First-principles data

TiTa2Se4 (C2/m) was studied in hybrid DFT (HSE06), where its theoretical band-gap energy equals 0.0 eV.

Within hybrid DFT (HSE06), tetragonal Sr<sub>3</sub>Sc<sub>2</sub>Cu<sub>2</sub>O<sub>5</sub>Se<sub>2</sub> (I4/mmm) is found to have a theoretical band-gap energy of 2.8 eV. As measured, it has a band gap of 2.9 eV.

Within r2SCAN+U, La3Mn4AmO12 (Pm) is found to have a theoretical band-gap energy of 0.0 eV.

orthorhombic scandium(III) sulfide (Fddd) was studied in GW (G0W0 from r2SCAN), where its theoretical band-gap energy equals 2.5 eV. Experimentally, Sc2S3 (Fddd) has a band gap of 2.53 eV (powder, diffuse reflection spectroscopy).

trigonal Zr<sub>3</sub>NbGa<sub>2</sub>C<sub>2</sub> (P3m1) was studied in DFT (r2SCAN), where its theoretical band-gap energy equals 0.0 eV.

Within HISS, the (100) facet of tetragonal ScNb<sub>2</sub>Si<sub>2</sub> (P4/mbm) (film thickness 6.9 Å) is found to have a theoretical band-gap energy of 0.0 eV.

Within DFT (r2SCAN), monoclinic Sr<sub>3</sub>Au<sub>2</sub>O<sub>4</sub> (C2/m) is found to have a theoretical band-gap energy of 2.2 eV.

monoclinic Sr<sub>3</sub>Ce<sub>2</sub>ZrP<sub>6</sub> (C2/m) was studied in hybrid DFT (HSE06), where its theoretical band-gap energy equals 0.7 eV.

Within HISS, tetragonal Au<sub>3</sub>Ag<sub>5</sub> (I-4m2) is found to have a theoretical band-gap energy of 0.0 eV.

monoclinic scandium tantalate (C2/c) was studied in evGW0@r2SCAN, where its theoretical band-gap energy equals 6.0 eV.

OBr2 (I41/amd) was studied in HSE06+D3(BJ), where its theoretical band-gap energy equals 1.9 eV.

Within hybrid DFT (HSE06), triclinic RbYCuBr<sub>6</sub> (P1) is found to have a theoretical band-gap energy of 2.1 eV.

Within DFT (r2SCAN), trigonal Mg<sub>2</sub>HgAs<sub>2</sub> (P3m1) is found to have a theoretical band-gap energy of 0.2 eV.

rhombohedral Bi<sub>2</sub>ScAlO<sub>6</sub> (R3) (+1.5% biaxial strain in (0001), no Poisson relaxation) was studied in hybrid DFT (HSE06), where its theoretical band-gap energy equals 4.2 eV.

Within hybrid DFT (HSE06), monoclinic KFeAsF<sub>6</sub> (C2) is found to have a theoretical band-gap energy of 4.1 eV.

CsH3F4 (R-3c) was studied in hybrid DFT (HSE06), where its theoretical band-gap energy equals 9.5 eV.

Within HISS, the (11-20) facet of trigonal Cu<sub>2</sub>Al<sub>3</sub> (P-3m1) (film thickness 4.1 Å) is found to have a theoretical band-gap energy of 0.0 eV.

Within hybrid DFT (HSE06), orthorhombic HfMoO<sub>4</sub> (Cmmm) is found to have a theoretical band-gap energy of 1.1 eV.

tetragonal Sr<sub>4</sub>PbO<sub>5</sub> (I4) was studied in DFT (r2SCAN), where its theoretical band-gap energy equals 3.1 eV.

NbWTi2Si4 (Pmm2) was studied in DFT (LDA), where its theoretical band-gap energy equals 0.0 eV.

tetragonal SnGeS<sub>4</sub> (I-4) was studied in hybrid DFT (HSE06), where its theoretical band-gap energy equals 3.4 eV.

Within r2SCAN+SOC, orthorhombic B<sub>3</sub>AlN<sub>4</sub> (Amm2) is found to have a theoretical band-gap energy of 3.8 eV.

Within HISS+SOC, Hf4ON (Cmmm) is found to have a theoretical band-gap energy of 0.0 eV.

A sheet of trigonal mercuric bromide (P-3m1) (layer count 4) was studied in LDA (VWN), where its theoretical band-gap energy equals 1.5 eV. When bulk HgBr2 (Cmc21) is measured, the band gap is 3.5 eV (end member of Hg(Br,I)2 series).

Within DFT (r2SCAN), Mg2BeHgZn2Te6 (C2) (+6.75% shear strain between [100] and [010]) is found to have a theoretical band-gap energy of 1.4 eV.

Within hybrid DFT (HSE06), tetragonal TiRu<sub>4</sub>Sn<sub>3</sub> (I4/mmm) is found to have a theoretical band-gap energy of 0.0 eV.

Within r2SCAN+rVV10, monoclinic InUBr<sub>6</sub> (C2/m) is found to have a theoretical band-gap energy of 0.9 eV.

monoclinic C<sub>14</sub>H<sub>18</sub>Cl<sub>4</sub> (P2<sub>1</sub>/c) was studied in hybrid DFT (HSE06), where its theoretical band-gap energy equals 5.4 eV.

Within hybrid DFT (HSE06), Ca3Be2(HPO4)2(PO4)2·4H2O (P21/c) is found to have a theoretical band-gap energy of 7.2 eV.

LiCa4B3N6 (Im-3m) was studied in SCAN, where its theoretical band-gap energy equals 2.7 eV.

triclinic C<sub>28</sub>H<sub>24</sub>N<sub>2</sub>S<sub>2</sub> (P-1) was studied in hybrid DFT (HSE06), where its theoretical band-gap energy equals 2.7 eV.

bronze-phase titanium dioxide (+1% strain applied along the [001] axis) was studied in hybrid DFT (HSE06), where its theoretical band-gap energy equals 4.4 eV. Measurements on TiO2 (TiO2 (B), C2/m) find a band gap of 3.0 eV (n-type).